Computed values

In2Zn2S5 (R3m)
functional: r2SCAN+D4
volume: 21.8 Å³ per atom
experimental value: volume 22.00 Å³/atom (diffraction)

Au2Pd6Cr (P4_2/mnm)
functional: r2SCAN meta-GGA
states at Fermi level with spin-orbit coupling: 1.08 per eV per atom

ScLiCs2At6 (Fm-3m)
functional: r2SCAN+rVV10
mean Bader charge (Cs): 0.83 e
mean Bader charge (Li): 0.90 e
mean Bader charge (Sc): 1.74 e
mean Bader charge (At): -0.72 e

lacunar spinel V4AlS8 (F-43m)
functional: revPBE
spin moment of V: 1.08 μB

Al2Au2Se3S (C2)
functional: r2SCAN meta-GGA
elastic constant (C46): 11.3 GPa

Al2Ti5CN2 (R3m), temperature: 300, grain: 20
functional: Boltzmann equation in r2SCAN
mean width of the phonons, as a share of their frequency, at 300 K by the Boltzmann equation in r2SCAN: 0.40 %
share of the lattice thermal conductivity that is tunnelling between modes at 300 K by the Boltzmann equation in r2SCAN: 0.35 %

GaI2 (R3c)
functional: r2SCAN+rVV10
electron mass (in the ab plane): 1.8 m_e
electron mass (along c): 0.84 m_e

SrLiNaSiO4 (I-4), -3% biaxial strain parallel to (001)
functional: r2SCAN meta-GGA
lowest optical phonon at the zone centre (negative if imaginary): 138.7 cm⁻¹
mean electronic relative permittivity: 2.807
long-wavelength refractive index (mean over directions): 1.675
birefringence (extraordinary less ordinary index): 0.015

Mg3CaSiN4 (I4_1/a), vacant Ca site
functional: r2SCAN with HSE06 band edges
remark: further charges may be stable
transition level above valence band (-1/-2): 1.14 eV
transition level below conduction band (-1/-2): 2.56 eV

Au6SrGe4 (I-42m)
functional: r2SCAN meta-GGA
quadrupole coupling size (Ge): 25.4 MHz
highest NQR line (Ge): 3.92 MHz

BaTe3 (P-42_1m)
functional: HSE06, with r2SCAN's spin-orbit correction
calculated band gap in the photodiode: 1.38 eV

Ca4TbO10B3 (Cm)
functional: r2SCAN meta-GGA
electrons per atom (filled shells, Tb 5d): 1.2
band centre from the valence band top (filled shells, Tb 5d): -2.32 eV
electrons per atom (filled shells, B 2p): 1.1
band centre from the valence band top (filled shells, B 2p): -4.13 eV
electrons per atom (filled shells, O 2p): 5.1
band centre from the valence band top (filled shells, O 2p): -2.29 eV